DFT results

crystal & space group & case & method & remark & result & measured \\
\hline
orthorhombic CdH$_{2}$SeBr$_{2}$ & Cmc2$_{1}$ & - & r2SCAN+rVV10 & - & hull distance 35 meV atom⁻¹; E$_{coh}$ 2.44 eV atom⁻¹; theoretical density 4.34 g/cm^3 & - \\
monoclinic Mg$_{2}$Ge$_{2}$PBi$_{3}$ & C2 & under +6.75% shear between [001] and [010] & SOGGA & doubtful: differences from other cells or methods may come from unequal k-meshes, smearings or other settings; without LO-TO splitting & highest phonon wavenumber at q = 0 (without LO–TO splitting) 346 cm-1 & - \\
tetragonal MgNiPd$_{6}$ & P4/mmm & - & r2SCAN & - & V$_{zz}$(Mg) 0.03 ×10²¹ V/m²; V$_{zz}$(Ni) 7.32 ×10²¹ V/m²; (V$_{xx}$ − V$_{yy}$)/V$_{zz}$ at the Ni site 0.00; Ni quadrupolar coupling magnitude 28.7 MHz; position of the highest-frequency peak in the nickel NQR spectrum 14.3 MHz & - \\
tetragonal Hf$_{3}$ZrC$_{2}$N$_{2}$ & P4/mmm & - & MS0 & - & volume 12.0 Å3/atom & - \\
MgAuO2 & Cmmm & electrons & HSE06 with spin–orbit coupling & - & max. power factor/τ (T = 300 K) 32 ×10¹⁰ W/(m K² s); max. power factor/τ (T = 600 K) 45 ×10¹⁰ W/(m K² s); max. power factor/τ (T = 900 K) 47 ×10¹⁰ W/(m K² s) & - \\
triclinic C$_{13}$H$_{15}$ClN$_{4}$O$_{3}$ & P1 & - & HSE06 & - & computed min. direct gap 4.59 eV; computed E$_{gap}$ with SO coupling 4.57 eV & - \\
Y2RuGe & P21/m & - & r2SCAN & - & average partial charge on yttrium by Bader partitioning 1.54 e; average partial charge on ruthenium by Bader partitioning -1.78 e; average partial charge on germanium by Bader partitioning -1.30 e & - \\
triclinic BaSrYNbO$_{6}$ & P$\bar{1}$ & holes in the valence band & r2SCAN with spin–orbit coupling & - & 600 K Seebeck coefficient when doped to 1e+18 carriers per cubic centimeter 849 uV/K; 600 K Seebeck coefficient when doped to 1e+19 carriers per cubic centimeter 651 uV/K; 600 K Seebeck coefficient when doped to 1e+20 carriers per cubic centimeter 452 uV/K; 600 K Seebeck coefficient when doped to 1e+21 carriers per cubic centimeter 254 uV/K & - \\
orthorhombic MoP & Cmcm & - & SevenNet-l3i5 (machine-learned potential) & - & volume 15.7 Å3/atom & MoP (P-6m2): volume = 14.35 Å³/atom (diffraction) \\
PbMg2Se2Te & Immm & +1.5% uniaxial strain along [001] & PBEsol & - & computed E$_{gap}$ 0.43 eV & - \\
hexagonal Ba$_{3}$LuPd$_{2}$O$_{9}$ & P6$_{3}$/mmc & - & r2SCAN & - & closest Pd–O contact distance 1.96 angstrom; closest Lu–O contact distance 2.14 angstrom; closest Ba–O contact distance 2.92 angstrom & - \\
V3Mo & Fm-3m & - & r2SCAN & - & ħω_p 5.11 eV; r.m.s. Fermi speed 3.20 ×10⁵ m/s; ρ$_{0}$ × λ 6.99 ×10⁻¹⁶ Ω m² & - \\
orthorhombic CsMnN$_{2}$ & Cmce & - & r2SCAN & - & ħω_p 1.13 eV; r.m.s. Fermi speed 1.92 ×10⁵ m/s; ρ$_{0}$ × λ 80.5 ×10⁻¹⁶ Ω m²; minimum unscreened plasma frequency 0.09 eV; largest principal value of ω$_{p}$ 1.66 eV; ρ$_{0λ}$ along the best axis 41.7 ×10⁻¹⁶ Ω m² & - \\
tetragonal Y$_{5}$GeP$_{4}$ & I4/m & - & r2SCAN & - & L* 63; CIELAB a* 2; CIE 1976 b* coordinate 1; CIELAB chroma 2 & - \\
a-La$_{20}$Al$_{20}$O$_{60}$ (at.%) & - & Y atom occupying a La site, averaged over sites & HSE06 & this method failed its lab check; a learned potential made the glass; the carrier often lies away from the defect & (+/0) level relative to the valence band maximum 0.84 eV; (+/0) level's depth below the conduction band minimum 4.43 eV; (0/-) level relative to the valence band maximum 4.87 eV; (0/-) level's depth below the conduction band minimum 0.39 eV & - \\
orthorhombic Mg$_{3}$HfTi$_{2}$Ir$_{3}$Ga$_{3}$ & Imm2 & - & rev-vdW-DF2 & doubtful & m$_{h}$* (harmonic average over directions) 0.590 m_e & - \\
CuGePS & R3m & electrons & r2SCAN with spin–orbit coupling & The undoped crystal's own electrons and holes change the coefficient by 10 μV/K or more up to 10¹⁹ per cm³ at 300 K, up to 10²⁰ at 600 K and up to 10²⁰ at 900 K, and the second set's often at heavier doping and lower temperature too. Those values hang on the gap, and on giving electrons and holes the same relaxation time. r2SCAN usually makes a gap too narrow. HSE06 gives these bands a gap of 0.63 eV & 900 K Seebeck coefficient when doped to 1e+18 carriers per cubic centimeter -85 uV/K; 900 K Seebeck coefficient when doped to 1e+19 carriers per cubic centimeter -92 uV/K; 900 K Seebeck coefficient when doped to 1e+20 carriers per cubic centimeter -137 uV/K; 900 K Seebeck coefficient when doped to 1e+21 carriers per cubic centimeter -105 uV/K & - \\
C5H18N2O21Se6V3 & P1 & - & r2SCAN+U+rVV10 & - & valence band effective density of states N$_{v}$ at 300 K 7.1e+20 cm⁻³; energy separation to the next valence band of the same spin 0.01 eV; energy separation between the spin-up and spin-down valence-band maxima 1.57 eV & - \\
rhombohedral Ni$_{3}$Au$_{2}$Sn$_{2}$ & R$\bar{3}$m & - & r2SCAN & - & total DOS at the Fermi energy calculated with SOC 0.45 per eV per atom & - \\
triclinic BaSrBiSbO$_{6}$ & P$\bar{1}$ & 121Sb Mössbauer resonance & r2SCAN & - & site-averaged isomer shift δ$_{IS}$ (rel. to InSb) 7.51 mm/s & - \\
tetragonal SrCa$_{4}$O$_{5}$ & I4/m & - & SCAN & - & computed min. direct gap 4.06 eV & - \\
LaS(100) on CaSe(100) & - & - & r2SCAN+rVV10 & - & shortest interfacial contact distance 2.87 angstrom; interface dipole potential -0.587 eV & - \\
monoclinic Cu$_{2}$ZnSiS$_{4}$ & Pc & - & r2SCAN & - & phononic thermal conductivity κ$_{ph}$ parallel to the crystallographic a axis at 300 K from the BTE at the r2SCAN level 6.74 W/(m K); lattice contribution to the thermal conductivity along b at 300 K (Boltzmann transport, r2SCAN meta-GGA) 5.77 W/(m K); r2SCAN BTE lattice thermal conductivity along c at 300 K 6.18 W/(m K); phonon mean free path at which the normalized cumulative κ$_{L}$ reaches 0.5 (BTE with r2SCAN, T = 300 K) 184.2 nm; κ$_{L}$ (avg., isotopically pure, 300 K, r2SCAN-BTE) 6.18 W/(m K); 4-phonon to total scattering rate ratio for heat-carrying modes (phonon BTE, r2SCAN, 300 K) 11.9 % & - \\
monoclinic Sr$_{3}$Pd$_{2}$O$_{6}$ & C2/c & - & r2SCAN & - & frequency ω of the strongest infrared-active mode 489 cm-1; I$_{IR}$ of the strongest band 1324 km/mol; summed IR intensity ΣI_IR 6191 km/mol; highest infrared-active longitudinal optical mode frequency 617 cm-1 & - \\